Computed values

We ran r²SCAN+D3(BJ) on BiN₂F₅ (Immm) (remark: without LO-TO splitting) and found that its highest optical phonon frequency at Γ is 2420 cm-1.
When SiPOx glass (Si:P = 86:14) is calculated with r²SCAN+rVV10 (remark: a learned potential made the glass; the cells have voids; this method failed its lab check; its conductivities tend to be low), the Allen–Feldman κ at 600 K is 1.04 W m⁻¹ K⁻¹.
We ran r²SCAN on Mn₂VS₄ (P1̄) and found that its calculated density is 3.88 g cm⁻³, its signed distance to the hull of all other phases (positive above) is 24 meV/atom and its E_coh is 4.35 eV atom⁻¹.
When RuAl₂ (101) (I4/mmm) (11.7 Å thick film) is calculated with r²SCAN, the calculated energy gap is 0.00 eV. When bulk RuAl2 (Fddd) is measured, the band gap is 0.3 eV (polycrystal, 95% dense, Arrhenius fit of resistivity above 500 K).